Q: What does r²SCAN give for monoclinic Zn3PtSc6 [#11]?
A: The calculated VBM–CBM gap is 0.00 eV.

Q: What does PBEsol+U give for tetragonal AgEuSeF [#129]?
A: The calculated VBM–CBM gap is 0.49 eV.
When AgEuSeF (P4/nmm) is measured, the band gap is 2.11 eV (powder, diffuse reflectance spectroscopy).

Task: estimate the r²SCAN result for La2AlN3 [C2/c].
Answer: calculated VBM–CBM gap 2.05 eV

Q: What does HSE give for orthorhombic ordered Cs0.5Li0.5AgBr2 [#23]?
A: The calculated VBM–CBM gap is 2.93 eV.

Q: What does r²SCAN+U give for orthorhombic W2MgO6 [#31]?
A: The calculated VBM–CBM gap is 0.83 eV.

Q: What does HSE give for orthorhombic Ga2SrS4 [#70]?
A: The calculated VBM–CBM gap is 3.99 eV.
In the lab, it shows a band gap of 4.4 eV (orthorhombic).

Q: What does HSE give for Tl2ZnGeCl6 [R-3]?
A: The calculated VBM–CBM gap is 2.90 eV.

Q: What does HSE give for trigonal Ga2HgCsI8 [#147]?
A: The calculated VBM–CBM gap is 0.53 eV.

Q: What does HSE give for tetragonal NbSrO3 [#127]?
A: The calculated VBM–CBM gap is 0.00 eV.

Q: What does WC give for cubic IrTaSi [#216]?
A: The calculated VBM–CBM gap is 0.74 eV.

Q: What does LDA give for rhombohedral ordered HgSe0.8Te0.2 [#160] (+2.4% uniaxial strain parallel to [0001])?
A: The calculated VBM–CBM gap is 0.00 eV.

Task: estimate the HSE result for monoclinic Cd2MgSTeSe [#15].
Answer: calculated VBM–CBM gap 0.68 eV

Q: What does r²SCAN give for tetragonal Ir5RuV4 [#123]?
A: The calculated VBM–CBM gap is 0.00 eV.

Q: What does HSE give for triclinic FeSi4P4 [#1]?
A: The calculated VBM–CBM gap is 1.87 eV.
Experimentally, it has a band gap of 1.18 eV (powder, diffuse reflectance).

Task: estimate the r²SCAN-L result for tetragonal AgCd2Fe [#123] ((001) in-plane biaxial strain of +2%).
Answer: calculated VBM–CBM gap 0.00 eV

Q: What does HSE give for rhombohedral TaHPo2 [#160]?
A: The calculated VBM–CBM gap is 1.38 eV.

Q: What does HSE give for tetragonal Ni2CaAs2 [#139]?
A: The calculated VBM–CBM gap is 0.00 eV.
Measurements on Ni2CaAs2 (I4/mmm) find a band gap of 0 eV (a metal, no gap).

Q: What does HSE give for Rb3TiCl6 [P-1]?
A: The calculated VBM–CBM gap is 2.83 eV.

Q: What does HSE give for tetragonal PdHfAs2 [#129]?
A: The calculated VBM–CBM gap is 0.00 eV.

Task: estimate the OFR2 result for C40 TaSi2 [P6422].
Answer: calculated VBM–CBM gap 0.00 eV
When TaSi2 (P6422) is measured, the band gap is 0 eV (a metal, no gap).

Task: estimate the M06-2X result for chalcostibite CuSbS2 (-3.6% uniaxial strain parallel to [010]).
Answer: calculated VBM–CBM gap 4.35 eV
Experimentally, unstrained CuSbS2 (Pnma) has a band gap of 1.5 eV (approximate).

Task: estimate the r²SCAN+rVV10 result for monoclinic Ti2HfBi2Na2O10 [#14].
Answer: calculated VBM–CBM gap 2.77 eV

Q: What does r²SCAN give for tetragonal Gd4Na5Si4O16F [#82]?
A: The calculated VBM–CBM gap is 5.12 eV.

Task: estimate the HSEsol result for Sc5SeS4 [Immm] (-0.5% uniaxial strain along [100]).
Answer: calculated VBM–CBM gap 0.00 eV

Task: estimate the HSE result for monoclinic TiMgSiO5 [#9].
Answer: calculated VBM–CBM gap 4.73 eV

Task: estimate the HSE result for Rb2Na2HgAs2 [R-3m].
Answer: calculated VBM–CBM gap 1.23 eV

Q: What does HSE give for LaBi3Te6 [P21/m]?
A: The calculated VBM–CBM gap is 1.14 eV.

Q: What does HSE give for rhombohedral PbCaLi2Cl6 [#146]?
A: The calculated VBM–CBM gap is 5.15 eV.

Task: estimate the HSE result for CsRbMgSn [Amm2].
Answer: calculated VBM–CBM gap 0.48 eV

Task: estimate the r²SCAN result for orthorhombic In4PtCa [#63].
Answer: calculated VBM–CBM gap 0.00 eV

Task: estimate the HSE result for the (010) facet of orthorhombic Al4Ni2Ru3Nb [#38] (thickness t = 8.4 Å).
Answer: calculated VBM–CBM gap 0.00 eV

Task: estimate the HSE result for monoclinic TaLiSiO5 [#14].
Answer: calculated VBM–CBM gap 5.53 eV